First-principles data

r²SCAN predicts that monoclinic vanadium iron silicide VFe3Si2 (C2/m) has a shear modulus μ of 148 GPa and an elastic modulus of 367 GPa.
r²SCAN gives hexagonal hafnium cobalt silicide HfCo6Si6 (P6/mmm) a shear modulus μ of 143 GPa, an elastic modulus of 353 GPa, a Poisson's ratio (μ) of 0.24, a mass density of 7.65 g/cc, a bulk modulus B of 219 GPa and an elastic anisotropy index Aᵁ of 0.11.
r²SCAN+U gives tetragonal rubidium iron tetrafluoride (P4/mmm) a shear modulus μ of 16.7 GPa, an elastic modulus of 45.5 GPa, a Poisson's ratio (μ) of 0.36, a mass density of 3.71 g/cc, a bulk modulus B of 52.9 GPa and an elastic anisotropy index Aᵁ of 19.
r²SCAN predicts that tetragonal TiCuSiAs (P4/nmm) has a shear modulus μ of 77 GPa and an elastic modulus of 194 GPa.
r²SCAN+rVV10 predicts that BaCdSbH (P4/nmm) has a shear modulus μ of 22.1 GPa, an elastic modulus of 55.1 GPa, a Poisson's ratio (μ) of 0.25, a mass density of 6.19 g/cc, a bulk modulus B of 33.2 GPa and an elastic anisotropy index Aᵁ of 1.3.
r²SCAN gives orthorhombic TbRu2CP (Cmcm) a shear modulus μ of 87.6 GPa, an elastic modulus of 230 GPa, a Poisson's ratio (μ) of 0.31, a mass density of 9.20 g/cc, a bulk modulus B of 203 GPa and an elastic anisotropy index Aᵁ of 0.25.
r²SCAN gives hexagonal La2Ni2GeP (P-6m2) a shear modulus μ of 41.0 GPa, an elastic modulus of 109 GPa, a Poisson's ratio (μ) of 0.32, a mass density of 6.84 g/cc, a bulk modulus B of 102 GPa and an elastic anisotropy index Aᵁ of 0.15.
r²SCAN predicts that La2Pd2In (P4/mbm) has a shear modulus μ of 27.6 GPa, an elastic modulus of 73.7 GPa, a Poisson's ratio (μ) of 0.34, a mass density of 8.09 g/cc, a bulk modulus B of 75.2 GPa and an elastic anisotropy index Aᵁ of 0.35. Measurements on it find a bulk modulus of 48 GPa (linear compressibilities under hydrostatic pressure).